r2SCAN predicts that monoclinic intermetallic Ca8NiPd2 (space group Cm, monoclinic) has a V/N of 30.7 A^3/atom.
r2SCAN predicts that tetragonal copper manganese oxide (Cu3Mn3O8) (space group P43212, tetragonal) has a V/N of 10.0 A^3/atom.
PBEsol predicts that monoclinic barium yttrium oxide (Ba2Y2O5) (space group C2/m, monoclinic) has a V/N of 16.9 A^3/atom.
PBEsol predicts that triclinic potassium tin sulfide (KSnS3) (space group P-1, triclinic) has a V/N of 27.2 A^3/atom.
r2SCAN+rVV10 gives tetragonal rubidium thallium indium bromide (RbTlIn2Br8) (space group I-4, tetragonal) a V/N of 35.6 A^3/atom.
optB86b-vdW predicts that 3R-calcium digermanide has a V/N of 23.7 A^3/atom.
rVV10 predicts that C12H12N2Po2 (space group P-1) has a V/N of 11.6 A^3/atom.
SCAN gives half-Heusler yttrium platinum antimonide a V/N of 23.3 A^3/atom. Experimentally, YPtSb (F-43m) has a volume of 23.05 Å³/atom (diffraction).
optB88-vdW predicts that A15 vanadium-gallium has a V/N of 13.6 A^3/atom.
MS-PBEl predicts that tetragonal intermetallic AlPd2 (space group I4/mmm, tetragonal) has a V/N of 14.3 A^3/atom.
LDA predicts that tetragonal intermetallic MgZr2Rh (space group P4mm, tetragonal) (6 GPa) has a V/N of 17.8 A^3/atom.
PBEsol predicts that monoclinic barium bismuth sulfide (BaBi2S6) (space group C2/m, monoclinic) has a V/N of 29.2 A^3/atom.